| Crystal | Symmetry | Case | Functional | Remark | Result | experiment |
|---|---|---|---|---|---|---|
| CoLiP3O9 | P212121, no. 19 | - | r²SCAN+U | - | energy of formation -2.4 eV/atom | - |
| zinc-blende ZnS | - | H_i diffusion, singly negative | RPA+ on r²SCAN's orbitals | this method missed its lab check | migration barrier (in all three dimensions) 1.05 eV | - |
| VAl2Cl8 | C2/c, no. 15 | - | r²SCAN+U+rVV10 | - | energy above hull 24 meV/atom; density 2.34 g/cm³ | - |
| Hf2N | P-3m1, no. 164 | - | PBEsol+SOC | - | superconducting gap 0.49 meV; gap spread 56 %; London penetration depth 60 nm; coherence length 87 nm; Sommerfeld coefficient with phonon enhancement 10 mJ/(K² mol of formula units); states of both spins at Fermi level 0.91 per eV per atom | - |
| Sc2CS | P63/mmc, no. 194 | - | HSE06 | doubtful | theoretical band gap 0.4 eV | - |
| Pt4SrGe12 | Im-3, no. 204 | neutral point defect V_Sr, under strontium-rich conditions | r2SCAN | - | defect formation energy 3.9 eV | - |
| Sr3Ga3Ge2TaO14 | P321, no. 150 | - | r2SCAN | - | distance to the next valence band 0.00 eV | - |
| Sr2Fe3O3Se2 | Pbam | - | r2SCAN | - | energy above hull 101 meV/atom; cohesive energy 4.83 eV/atom; density 5.76 g/cm³ | - |
| HfSrTe3 | C2/m, no. 12 | - | r²SCAN+rVV10 | - | mean Bader charge (Sr) 1.47 e; mean Bader charge (Hf) 1.89 e; mean Bader charge (Te) -1.12 e | - |
| vacancy-ordered double perovskite PtRb2I6 | - | - | HSE06 with spin-orbit coupling | - | excess of the least direct gap over the band gap by HSE06 with spin-orbit coupling 0.16 eV; narrowing of HSE06's band gap by spin-orbit coupling 0.11 eV | - |
| ScK5O4 | Pmmn, no. 59 | - | r2SCAN | - | rms displacement along one axis at 298 K (K) 0.142 Å; rms displacement along one axis at 298 K (Sc) 0.105 Å; rms displacement along one axis at 298 K (O) 0.130 Å | - |
| CuAs2F12 | P-1, no. 2 | - | r²SCAN+rVV10 and HSE06 | - | strongest infrared line 730 cm-1; strongest infrared line's intensity 424 km/mol; total infrared intensity 3369 km/mol; highest polar longitudinal frequency 792 cm-1 | - |
| InBa2Se4 | P-1, no. 2 | - | r²SCAN+rVV10 shifted to the HSE06 gap | - | refractive index at 589 nm (nearly perpendicular to the ac plane) 2.49; refractive index at 589 nm (at 8° from c) 2.53; refractive index at 589 nm (nearly perpendicular to the bc plane) 2.58 | - |
| Pd2Se3 | R-3m, no. 166 | at p = 3 GPa | r²SCAN+rVV10 | - | lattice constant a 3.678 Å; lattice constant c 23.47 Å; density 8.148 g/cm³; mean distance to the nearest neighbour 2.514 Å; shortest distance from Pd to its first shell of neighbours 2.480 Å; longest distance from Pd to its first shell of neighbours 2.650 Å | - |
| ZrSrF6 | Cmme, no. 67 | point defect Al_Zr, in the growth regime where the defect forms most readily | r²SCAN with HSE06 band edges | further charges may be stable | formation energy with Fermi level at valence band top (charge 0) 2.74 eV; formation energy with Fermi level at valence band top (charge -1) 4.79 eV | - |
| karrooite (Ti2MgO5) | - | point defect Li_Mg | r²SCAN with HSE06 band edges | further charges may be stable | emission width at 300 K (electron capture at charge 0) 0.80 eV | - |
| RuCrCa2O6 | P21/c, no. 14 | - | r²SCAN+U | - | volume 11 Å³/atom | - |
| SnPtS2 | Cmcm, no. 63 | - | r²SCAN+rVV10 | - | theoretical band gap 0.0 eV | - |
| Cu2Mn | Cmme, no. 67 | - | r2SCAN | - | bulk modulus 125 GPa | - |
| HgCuZn6Mn2Zr2 | R3m, no. 160 | superlattice with a 1 + 1 repeat | SevenNet-l3i5 (machine-learned potential) | - | energy of formation -0.1 eV/atom | - |
| Zn6PtMg2 | C2/m, no. 12 | - | r2SCAN | - | volume 16 Å³/atom | - |
| MgBa2As2 | Cmc21, no. 36 | point defect V_As, Wyckoff site 4a, (x, y, z) = (0, 0.44, 0.8), atomic chemical potentials minimizing the defect formation energy | r²SCAN+rVV10 with HSE06 band edges | - | formation energy with Fermi level in mid gap 0.67 eV | - |
| B2 InPd | - | (111)-plane biaxial strain: +1% | LDA | - | density of states within about 0.2 eV of the Fermi level 0.354 states/eV per atom; mean Fermi velocity 9.885 10⁵ m/s; energy relative to the unstrained cell 1.843 meV/atom; mean in-plane stress, positive in tension 2.099 GPa | - |
| junction between BaTiO3 and KTa0.5Nb0.5O3, strained to BaTiO3 (001) | - | - | a dielectric-dependent hybrid+SOC | this method failed a lab check: barrier for electrons | electron barrier from the first layer into the second -0.133 eV | - |
| La3Ga3Al2O12 | Ia-3d | (110) surface | r2SCAN | - | surface energy 1.2 J/m2 | - |
| Sn6Au2AgPt | P21/c, no. 14 | - | r2SCAN | - | energy of formation -0.1 eV/atom | - |
| TaSnO3 | C2, no. 5 | (100)-plane biaxial strain: -0.8% | r2SCAN | doubtful: the gap is so narrow that the bands may be crossed or inverted | theoretical smallest direct gap 0.227 eV | - |
| PtAgF6 | P-1, no. 2 | T = 300 K | r2SCAN | - | lattice thermal conductivity within one 100 nm grain (a) 1.2 W/(m K); lattice thermal conductivity within one 100 nm grain (b) 2.0 W/(m K); lattice thermal conductivity within one 100 nm grain (c) 2.0 W/(m K) | - |
| wurtz-stannite HgCu2SiS4 | - | point defect Ni_Cu, in the growth regime where the defect forms most readily | r²SCAN with HSE06 band edges | - | formation energy with Fermi level at valence band top (charge +1) -0.21 eV; formation energy with Fermi level at valence band top (charge 0) 0.65 eV; formation energy with Fermi level at valence band top (charge -1) 2.25 eV | - |
| RhMn4V5 | P4/mmm, no. 123 | - | r²SCAN+SOC | - | magnetic anisotropy constant -0.16 MJ/m³; magnetic anisotropy energy -0.015 meV per magnetic atom | - |
| Ruddlesden-Popper Zr2Ba3S7 | P42/mnm, no. 136 | - | r²SCAN+rVV10 | - | mean Bader charge (Ba) 1.53 e; mean Bader charge (Zr) 2.20 e; mean Bader charge (S) -1.28 e | - |
| MoO3 | Pc, no. 7 | - | r2SCAN | - | volume 14 Å³/atom | MoO3 (Pnma): volume 12.69 Å³/atom (diffraction) |